When tetragonal Nb₂MoZn in #123 is calculated with PBEsol+DMFT, the γel is 4.796 mJ/(mol K²).

When monoclinic Pt₂NiCu₃ in #12 is calculated with PBEsol+DMFT, the γel is 10.386 mJ/(mol K²).

Experiment gives TiC (B1 (NaCl type), Fm-3m) at ambient pressure a Sommerfeld coefficient of 0.51 mJ/(mol K²). We ran PBEsol+DMFT on TiC in P63/mmc (at 8 GPa) and found that its γel is 1.344 mJ/(mol K²).

When unstrained Pt0.5Ni0.5 (alloy, disordered fcc, Fm-3m) is measured, the Sommerfeld coefficient is 12.81 mJ/(mol K²) (polycrystal, disordered, low-temperature specific heat). When rhombohedral PtNi in #166 (-1% biaxial strain in the (11-20) plane) is calculated with PBEsol+DMFT, the γel is 22.22 mJ/(mol K²).

We ran PBEsol+DMFT on the (1 0 0) surface plane of tetragonal LaRu₂GeP in #107 (4.1 Å film) and found that its γel is 11.290 mJ/(mol K²).

We ran PBEsol+DMFT on the (110) surface of RuCuAl3 in I4mm (4.4 Å film) and found that its γel is 7.620 mJ/(mol K²).

We ran PBEsol+DMFT on LaCo in P63/mmc and found that its γel is 16.756 mJ/(mol K²).

We ran PBEsol+DMFT on a (100)-cut slab of Ti₂Pd₂In (about 11 Å thick (on the ordered crystal's own axes)) and found that its γel is 20.940 mJ/(mol K²).

We ran PBEsol+DMFT on tetragonal Ti₃RuCoCu in #139 (+1.5% biaxial strain in the (001) plane) and found that its γel is 22.998 mJ/(mol K²).

When tetragonal WRu₃Al₂ in #123 (+2% biaxial strain in the (100) plane) is calculated with PBEsol+DMFT, the γel is 7.614 mJ/(mol K²).

When Cu7Co in I4/mmm is calculated with PBEsol+DMFT, the γel is 40.032 mJ/(mol K²).

When cubic Nb₃Ga₂C in #213 is calculated with PBEsol+DMFT, the γel is 3.408 mJ/(mol K²).

When trigonal HfMoS₃Te in #156 is calculated with PBEsol+DMFT, the γel is 4.956 mJ/(mol K²).

We ran PBEsol+DMFT on cubic ordered Nb₃Te₀.₅S₀.₅ in #200 (1 + 1 superlattice) and found that its γel is 7.224 mJ/(mol K²).

Experiment gives NbB2 (P6/mmm) a Sommerfeld coefficient of 2.22 mJ/(mol K²) (roughly, below 10 K, by relaxation calorimetry, on a polycrystal). We ran PBEsol+DMFT on AlB2-type NbB2 in P6/mmm (+2.25% shear strain between [1-100] and [11-20]) and found that its γel is 2.577 mJ/(mol K²).

When the (1 1 0) surface plane of orthorhombic Nb₃SiN in #63 (6.3 Å film) is calculated with PBEsol+DMFT, the γel is 10.100 mJ/(mol K²).